DFT results

[HSE06] CrIr₂ in Cm: ΔEf = 0.24 eV/atom
[r2SCAN+U] layered Li2MnO3 in C2/m: ΔEf = -2.20 eV/atom; vs measured: formation enthalpy = -1230 kJ/mol (powder, quoted experimental value)
[r2SCAN] Ba2WP3 in P-1: ΔEf = -1.03 eV/atom
[r2SCAN] Hf₂ScSn in Cmcm: ΔEf = -0.44 eV/atom
[r2SCAN] Ba2InNpS6 in P21/c: ΔEf = -1.74 eV/atom
[PET-MAD-S 1.6 (machine-learned potential)] ordered CdS₀.₇₅Te₀.₂₅ in Amm2: ΔEf = -0.73 eV/atom
[r2SCAN] Mo3CrGa2C2 in P3m1: ΔEf = -0.13 eV/atom
[r2SCAN] Cs3VF8 in P63mc: ΔEf = -3.00 eV/atom
[r2SCAN] PaFe3B in Pm-3m: ΔEf = -0.09 eV/atom
[HSE06] Mg₂PbS₂Se₂Sn in Cm: ΔEf = -0.93 eV/atom
[PET-OMAD-S (machine-learned potential)] BaC₄Mg₃N₈ in R3̄m: ΔEf = -0.64 eV/atom
[r2SCAN] AgLaSc₂ in P4mm: ΔEf = -0.09 eV/atom
[r2SCAN+rVV10+SOC] GeLiNaSe₄Zn in Pc: ΔEf = -0.84 eV/atom
[r2SCAN+rVV10] sodium metabismuthate in C2/m: ΔEf = -1.28 eV/atom
[r2SCAN] Gd4N2Se3 in C2/m: ΔEf = -2.05 eV/atom
[r2SCAN] RbSbSe₂ in P1̄: ΔEf = -0.82 eV/atom
[PET-MAD-S 1.6 (machine-learned potential)] UCu5 in F-43m: ΔEf = 0.11 eV/atom
[r2SCAN+rVV10] C₁₂H₈N₂O₄Se in C2/c: ΔEf = -0.02 eV/atom
[r2SCAN] VRuRh2 in P4/mmm: ΔEf = -0.31 eV/atom
[r2SCAN] Pt₅Rh₃ in P4/mmm: ΔEf = -0.03 eV/atom
[r2SCAN] Ge₄IrLa₂Ni₃ in P4mm: ΔEf = -0.72 eV/atom
[PBEsol] AlGa₂Sr₄ in R3̄m: ΔEf = -0.21 eV/atom
[PBEsol] T2-Al₂C₂Mg in P3̄m1: ΔEf = -0.07 eV/atom
[r2SCAN+U+rVV10] Cl₅FeLiTl in C2/c: ΔEf = -1.31 eV/atom
[r2SCAN] In2TaO5 in Pc: ΔEf = -2.32 eV/atom
[vdW-DF-cx] PtSn2Se6 in R-3 (remark: doubtful: it includes the strain energy of another functional's geometry): ΔEf = -0.41 eV/atom
[N12] PbCd2Te3 in Imm2 (remark: doubtful: it includes the strain energy of another functional's geometry): ΔEf = -0.28 eV/atom
[BEEF-vdW] In4AlP4Sb in Imm2 (remark: doubtful: it includes the strain energy of another functional's geometry): ΔEf = -0.22 eV/atom
[HSE06] GeNaS₂ in P1̄: ΔEf = -0.79 eV/atom
[r2SCAN] ordered Ba₀.₅Sr₀.₅AgTeF in P4mm: ΔEf = -2.18 eV/atom
[r2SCAN+rVV10] Cl₂F₂Os in Cmmm: ΔEf = -1.31 eV/atom
[r2SCAN+D4] H₂ILiSe in Pmma: ΔEf = -0.54 eV/atom